{"formula": "LuNaCl4", "sg": "Pbcn, #60", "xc": "r²SCAN+rVV10", "field gradient Vzz (Na) [×10²¹ V/m²]": -0.27, "field gradient's asymmetry (Na)": 0.53, "quadrupole coupling size (Na) [MHz]": 0.678, "highest NQR line (Na) [MHz]": 0.354, "field gradient Vzz (Lu) [×10²¹ V/m²]": 5.22, "field gradient's asymmetry (Lu)": 0.07}
{"formula": "ScGe", "sg": "Cmcm", "xc": "r2SCAN", "resistivity times mean free path along worst axis [×10⁻¹⁶ Ω m²]": 50.1}
{"formula": "Bi16Te3", "sg": "R-3m", "xc": "r²SCAN+rVV10", "nearest neighbours (Bi–Bi) [Å]": 3.06, "nearest neighbours (Bi–Te) [Å]": 3.09}
{"formula": "AlN", "case": "point defect Co_{i}", "xc": "r²SCAN with HSE06 band edges", "remark": "further charges may be stable", "transition level above valence band (0/-1) [eV]": 4.66, "transition level below conduction band (0/-1) [eV]": 0.94}
{"formula": "VSrTeO6", "sg": "P312, #149", "xc": "r2SCAN", "remark": "without LO-TO splitting", "highest zone-center phonon frequency [cm-1]": 690}
{"formula": "Al2GaNi2", "sg": "P-3m1, #164", "xc": "r2SCAN", "bulk modulus [GPa]": 147}
{"formula": "IrWNb6", "sg": "Amm2, #38", "xc": "r2SCAN", "interband ε2 (3 eV)": 18, "interband ε2 (5 eV)": 18}
{"formula": "PtRu3", "sg": "P-6m2, #187", "xc": "r2SCAN", "states at the Fermi level [per eV per atom]": 0.76}
{"formula": "Ni4Pt4Fe", "sg": "I4/mmm, #139", "xc": "PBEsol", "density of states within about 0.4 eV of the Fermi level [states/eV per atom]": 1.070, "spin polarisation near the Fermi level [%]": -25.61, "shear modulus (Hill average) [GPa]": 104.4, "Young's modulus (Hill average) [GPa]": 274.6, "elastic constant C11 [GPa]": 406.2, "elastic constant C12 [GPa]": 138.0}
{"formula": "BaNd2NiO5", "sg": "Immm", "case": "at 300 K", "xc": "r²SCAN+U", "frequency below which heat is carried in 100 nm grains (50%) [cm-1]": 91, "frequency below which heat is carried in 100 nm grains (90%) [cm-1]": 307}
{"formula": "PdGeS3", "sg": "C2/m, #12", "xc": "r²SCAN+SOC", "remark": "The undoped crystal's own electrons and holes change the coefficient by 10 μV/K or more up to 10¹⁸ per cm³ at 900 K, and the second set's often at heavier doping and lower temperature too. Those values hang on the gap, and on giving electrons and holes the same relaxation time. r2SCAN usually makes a gap too narrow", "undoped Seebeck coefficient (best conducting, 900 K) [μV/K]": -655, "undoped Seebeck coefficient (second, 900 K) [μV/K]": -472}
{"formula": "Sr2NiCuN", "sg": "P4/mmm", "xc": "r2SCAN", "field gradient Vzz (N) [×10²¹ V/m²]": -1.37, "field gradient's asymmetry (N)": 0.00, "quadrupole coupling size (N) [MHz]": 0.678, "highest NQR line (N) [MHz]": 0.509}
{"formula": "BaSe3", "sg": "P-42_1m, #113", "case": "point defect Sb_{Se}, 2c position, (x, y, z) = (0, 0.5, 0.17)", "xc": "r²SCAN+rVV10 with HSE06 band edges", "transition level above valence band (+1/0) [eV]": 0.51, "transition level below conduction band (+1/0) [eV]": 1.40, "transition level above valence band (0/-1) [eV]": 0.89, "transition level below conduction band (0/-1) [eV]": 1.02}
{"formula": "MgHfPdAu", "sg": "F-43m", "xc": "r2SCAN", "states at Fermi level with spin-orbit coupling [per eV per atom]": 0.50}
{"formula": "Zn6TiZr5", "sg": "Cmmm, #65", "xc": "r2SCAN", "field gradient Vzz (Ti) [×10²¹ V/m²]": -0.67, "field gradient's asymmetry (Ti)": 0.08, "quadrupole coupling size (Ti) [MHz]": 3.99, "highest NQR line (Ti) [MHz]": 0.854}
{"formula": "Co2Ca3O6", "sg": "C2/c, #15", "xc": "r²SCAN+U", "hydrostatic bulk modulus [GPa]": 123, "observed": "Co2Ca3O6 (R-3c): bulk modulus 154 GPa (powder, 295 K, synchrotron XRD in a diamond anvil cell to 32 GPa)"}